Simulation summary

* KNa3Cu4S4 [C2/m]: PET-MAD-S 1.6+D3(BJ) (machine-learned potential) E$_{f}$ -0.87 eV per atom
* FeGe2 [I4/mcm]: SCAN+rVV10 electronic DOS in a window of about ±0.2 eV centered on the Fermi energy 0.365 states/eV per atom, spin polarisation in the vicinity of the Fermi level 1.20 %, largest local magnetic moment (spin contribution) 1.672 Bohr magnetons; vs experiment: ordered moment = 1.2 μB (for Fe)
* Ag$_{3}$InLa$_{3}$Mg$_{2}$ [Amm2]: r²SCAN plasma frequency 2.95 eV, RMS Fermi velocity 3.06 ×10⁵ m/s, ρ$_{0}$ × λ 18.5 ×10⁻¹⁶ Ω m², ω$_{p}$,min 2.35 eV, plasma frequency along the direction where it is highest 3.87 eV, ρλ product along the best axis 11.4 ×10⁻¹⁶ Ω m²
* Co$_{4}$Fe [I4/m]: r²SCAN maximum local moment m$_{max}$ 3.00 Bohr magnetons, μ_0M_s 2.21 T, abs(P(E$_{F}$)) 64 %, ferromagnetic stabilization energy relative to the lowest competing magnetic order 197 meV per magnetic atom; vs experiment: Fe0.2Co0.8 (alloy): saturation moment per atom = 1.95 μB
* GaInO$_{5}$Zn$_{2}$ [P6$_{3}$/mmc]: DD-r²SCANH with spin-orbit coupling DD-r²SCANH direct–fundamental gap difference E$_{g}$,dir − E$_{g}$ 0.00 eV
* Al$_{3}$Co$_{4}$Ta [I4/mmm]: r²SCAN mean net atomic charge of Ta from Bader analysis 1.09 e, mean net atomic charge of Co from Bader analysis -1.68 e, mean net atomic charge of Al from Bader analysis 1.88 e
* Sr$_{4}$P$_{2}$O(001) on a BaSnO$_{3}$(100) substrate: r²SCAN+rVV10 work of separation 1.97 J/m2, minimum distance across the interface d$_{min}$ 2.53 Å, interface dipole Δ -0.296 eV
* FOY [Pnma]: r²SCAN m$_{e}$* (DOS) 0.57 mₑ, CB effective density of states at 300 K 1.1e+19 cm⁻³, spacing of the two lowest CBs 0.45 eV, m$_{h}$ 2.3 mₑ, valence-band density-of-states effective mass 4.3 mₑ, valence-band effective DOS at 300 K 2.2e+20 cm⁻³
* LiSi$_{2}$Th$_{2}$ [P4/mbm]: r²SCAN mean interband ε″ (800–2500 nm) 27
* Fe5Co3 [C2]: r²SCAN orbital-resolved DOS at E$_{F}$ for Fe 3d (eV⁻¹ per Fe atom) 0.28, orbital-resolved DOS at E$_{F}$ for Co 3d (eV⁻¹ per Co atom) 0.22
* AlO$_{6}$TeY [P$\bar{3}$1c], vacant O site: r²SCAN with HSE06 band edges (remark: further charges may be stable) number of singly occupied orbitals in the +2 charge state 0.00, number of singly occupied orbitals in the +1 charge state 1, number of singly occupied orbitals in the 0 charge state 0.00
* Ba$_{2}$HoO$_{6}$Ta [I4/m]: r²SCAN Δa/a (%) per 1% ΔV/V 0.36, percent expansion of the c axis for 1% volume expansion 0.29
* AuLa$_{6}$N [R$\bar{3}$]: r²SCAN number of 2p electrons per nitrogen atom in filled states 3.9, band center ε_2p − E$_{F}$ of occupied N states -3.34 eV
* ZrNb2O7 [Cm]: r²SCAN V/N 14.2 Å^3/atom
* CoGeS [P2$_{1}$/c]: r²SCAN shifted to the HSE06 gap refractive index at 589 nm in a direction 51° from the a axis 4.50, n$_{b}$(589 nm) 5.16, refractive index at 28° from [001] at a wavelength of 589 nm 5.07
* Cl$_{3}$Ga [C2/m]: HSE computed minimum direct band gap 5.47 eV